Simulation summary

DFT (PBE) gives BaSnF₆ (barium hexafluorostannate) (No. 148) a net magnetization of 0.00 μB/atom. Experiment gives unstrained AuGa2 (Fm-3m) a volume of 18.57 Å³/atom (diffraction). r2SCAN meta-GGA predicts that the Au-Ga compound AuGa₂ (No. 225) (+1.5% biaxial strain in the (001) plane) has a mean atomic volume of 19.1 Å^3/atom. When InN (P63mc) is measured, the volume is 15.39 Å³/atom (diffraction). DFT (PBEsol) gives wurtzite InN (P63mc) a mean atomic volume of 15.5 Å^3/atom. r2SCAN meta-GGA gives the lithium strontium technetium oxide LiSr₂TcO₆ (No. 87) a density ρ of 5.19 g/cm³, an energy above the convex hull of competing phases of -52 meV atom⁻¹ and a cohesive energy (E_coh) of 5.24 eV/atom. As measured, Ag2S (argentite/acanthite) has a density of 7.3 g/cm³. r2SCAN+D4 gives Ag2S (Cmcm) a density ρ of 6.47 g/cm³ and an energy above the convex hull of competing phases of 67 meV atom⁻¹. r2SCAN meta-GGA gives LiZnSbO₄ (No. 74) a density ρ of 5.58 g/cm³, an energy above the convex hull of competing phases of 33 meV atom⁻¹ and a cohesive energy (E_coh) of 4.18 eV/atom. r2SCAN with the coupling to phonons gives the Pt-Zn-Ga compound Pt₂ZnGa (No. 123) an electronic specific heat coefficient γ calculated with r2SCAN of 2.90 mJ/(mol K²). When KBF4 (Pnma) is measured, the volume is 11.61 Å³/atom (diffraction). r2SCAN meta-GGA predicts that KBF₄ (potassium borofluoride) (No. 121) has a mean atomic volume of 15.3 Å^3/atom. r2SCAN meta-GGA predicts that the lithium nickel osmium silicide Li₂NiOs₃Si₂ (No. 115) has a ΔE_f of -0.19 eV/atom. In experiments on Nb (Im-3m), the volume is 17.98 Å³/atom (diffraction). PET-OMAD-S (machine-learned potential) predicts that bcc columbium has a mean atomic volume of 17.5 Å^3/atom. DFT (PBE) predicts that the Σ = 5 (310) CSL boundary in Cu with B and Mg segregants has a boundary energy σ_GB of -0.648 J/m2, an energy of segregation of -0.988 eV per solute, a segregation energy of the least strongly bound solute atom of -0.648 eV and an excess volume per GB area ΔV/A of 1.22 Å. HSEsol predicts that the magnesium gallium aluminum sulfide MgGaAlS₄ (No. 91) has a net magnetization of 0.00 μB/atom. r2SCAN meta-GGA gives the silver aluminum hydride AgAlH₄ (No. 82) a net magnetization of 0.00 μB/atom. r2SCAN meta-GGA gives hexagonal tungsten bronze RbW₃O₉ (No. 191) a net magnetization of 0.00 μB/atom. r2SCAN+rVV10 predicts that CsCl-type rubidium iodide has a net magnetization of 0.00 μB/atom. r2SCAN meta-GGA predicts that the Ti-Ag-Al compound TiAg₂Al (No. 99) has a Debye temperature from elastic constants of 333.6 K.